Simulation summary

PBEsol+DMFT run on dimanganese phosphide (Mn2P) (#140), +1.2% shear, axes [001] and [110] finished: electronic specific heat coefficient = 14.979 mJ/(mol K²) [experiment: unstrained Mn2P (P-62m): Sommerfeld coefficient 23.7 mJ/(mol K²) (by adiabatic calorimetry)]
DFT (r2SCAN) run on Cu2NiY (#160) finished: convex hull distance ΔE_hull = 69 meV/atom, energy of cohesion = 4.34 eV/atom, DOS(E_F) = 0.50 per eV per atom, γ_bare = 4.72 mJ/(mol K²), density ρ = 6.98 g/cm³
DFT (r2SCAN) run on ZrCu2Na2Se4 (#12) finished: convex hull distance ΔE_hull = 9 meV/atom, energy of cohesion = 3.95 eV/atom, DOS(E_F) = 0.05 per eV per atom, γ_bare = 1.08 mJ/(mol K²), density ρ = 5.11 g/cm³
DFT (r2SCAN) run on manganese(II) phosphide (Mn3P2) (#62) finished: convex hull distance ΔE_hull = 5 meV/atom, energy of cohesion = 3.84 eV/atom, DOS(E_F) = 0.38 per eV per atom, γ_bare = 4.45 mJ/(mol K²), density ρ = 5.30 g/cm³ [experiment: Mn3P2 (phase not stated): density 5.12 g/cm³ (291 K)]